Table 6. First ionization energy of some elements
Element	IE (eV)
thallium	6.11
lead	7.42
bismuth	7.29
polonium	8.42